Computed values

Within r2SCAN meta-GGA, Hf2CoCuSn2 (space group P-42c) is found to have a calculated smallest direct gap of 0.44 eV. Be(N3)2 (beryllium diazide) (space group No. 122) was studied in HSE06 hybrid DFT, where its calculated smallest direct gap equals 5.80 eV. Within r2SCAN meta-GGA, Nb3ScO6 (space group No. 182) is found to have a clamped-ion dielectric permittivity ε(∞) of 9.30, a lowest optic-mode frequency ω_opt,min of 85 cm⁻¹, a maximum phonon frequency ω_max at Γ (with NAC) of 718 cm⁻¹, a refractive index for light polarised along the slowest principal axis of 3.38 and a maximum principal value of the scandium Born effective charge tensor of 7.22 e. Within vdW-DF-cx, Sb(Mg) (site 2 of 3) in ZnMg5O6 (space group No. 65) (1 in every 10 substituted) (remark: doubtful: it includes the strain energy of another functional's geometry) is found to have a ΔE_sub of 7.9 eV. CaHBr (space group P4/nmm) was studied in r2SCAN+rVV10, where its exfoliation energy (E_exf) equals 16.9 meV/Å², its ionisation energy of a free-standing layer equals 7.11 eV, its net magnetic moment per unit area of a freestanding monolayer equals 0 μB per nm², its calculated offset of the lowest direct gap above the band gap Eg in a free-standing single layer equals 0.00 eV and its calculated bandgap difference ΔEg (isolated layer minus bulk crystal) equals 0.24 eV. Within r2SCAN meta-GGA, NbMnAs (space group Pnma) is found to have a calculated density of 8.20 g/cc, an energy relative to competing phases of 2 meV atom⁻¹, a cohesive energy of 4.70 eV atom⁻¹ and a N(EF) of 0.45 per eV per atom. Within r2SCAN+rVV10, sinoite (disilicon dinitride oxide) is found to have a calculated density of 2.83 g/cc, an energy relative to competing phases of -17 meV atom⁻¹ and a cohesive energy of 6.29 eV atom⁻¹. When it is measured, the density is 2.81 g/cm³ (orthorhombic, theoretical (full) density). Si3O7H2 (space group No. 15) was studied in r2SCAN+rVV10, where its calculated smallest direct gap equals 6.39 eV. Within GGA-PBEsol, YPd2Pb (space group Fm-3m) (on the lattice of YPd2Sn) is found to have a ⟨dNN⟩ of 2.898 Å and an avg. NN distance at the Pb site (8 neighbors) of 2.898 Å. Within GGA-PBEsol, D022 VNi3 (space group I4/mmm) is found to have a ρ(300 K) of 14 μΩ cm. Within r2SCAN+rVV10, CrAg3O4Cl (space group No. 129) is found to have an atomic volume of 16 Å³ per atom. In experiments on it, the volume is 16.10 Å³/atom (293 K, diffraction). ScAl2B5N8 (space group Cm) was studied in PET-OMat-S (machine-learned potential), where its θD from the mean sound velocity equals 960.8 K.